Computed values

Sb2Se3 (P21/c, #14)
functional: r²SCAN+rVV10
K0: 20 GPa
measured: Sb2Se3 (Pnma): bulk modulus = 32.7 GPa (powder, pressure-volume equation of state)

AgAu9In2 (P4/mmm)
functional: DFT-r2SCAN
K0: 132 GPa

Ba3SrPb2S8 (C2, #5)
functional: DFT-HSE06
K0: 29 GPa

pyrite-type SnO2
functional: r²SCAN+rVV10
K0: 235 GPa
measured: bulk modulus = 246 GPa (powder, multi-anvil X-ray diffraction)

V6AlSn (P-3, #147)
functional: PET-MAD-S 1.6 (machine-learned potential)
K0: 155 GPa

Mg7Au2 (P-3m1, #164)
functional: DFT-r2SCAN
K0: 57 GPa

MnWO4 (P2/c)
functional: BLYP
K0: 109 GPa
measured: bulk modulus = 131 GPa (single crystal, high-pressure single-crystal diffraction of Macavei and Schulz)

NaLiBe2As2 (P-3m1)
functional: MACE-MPA-0 (machine-learned potential)
K0: 55 GPa

Sc4In2GaN7 (R3m, #160)
functional: DFT-PBEsol
K0: 204 GPa

VSi2 (I4/mmm), on the lattice of VGe2
functional: DFT-r2SCAN
K0: 89 GPa
measured: unstrained VSi2 (P6222): bulk modulus = 167.2 GPa (single crystal, Hill average of measured single-crystal elastic constants)

CaSb2Te4 (R-3m, #166)
functional: r²SCAN+rVV10
K0: 32 GPa

VGa3 (I4/mmm, #139)
functional: DFT-r2SCAN
K0: 131 GPa

Cs2RhF6 (I4/mmm, #139)
functional: DFT-r2SCAN
K0: 18 GPa

C8H20N2O4 (P-1, #2)
functional: r²SCAN+rVV10
K0: 14 GPa

Sc2Ir2O7 (Fd-3m, #227)
functional: DFT-r2SCAN
K0: 228 GPa

β-VTeO4 (P21/c, #14)
functional: r²SCAN+U
K0: 37 GPa

Ca2ZnSn3 (P63/mmc)
functional: DFT-r2SCAN
K0: 43 GPa

Y3Sc2Sb3 (P63/mcm, #193)
functional: r²SCAN+rVV10
K0: 74 GPa

LaYSc2Au4Ga4 (C2/m, #12)
functional: DFT-PBEsol
K0: 102 GPa

CuZn16Sn15Sb16As16 (P1, #1)
functional: r²SCAN+rVV10
K0: 57 GPa

PdAu2Sb6 (P-31m)
functional: r²SCAN+rVV10
K0: 83 GPa

CuHg8Zn3Se12 (P1, #1)
functional: r²SCAN+rVV10
K0: 58 GPa

Sc3Zn2Ga (P-3m1, #164)
functional: DFT-PBEsol
K0: 85 GPa

Ba3BiTe (P21/m, #11)
functional: r²SCAN+rVV10
K0: 22 GPa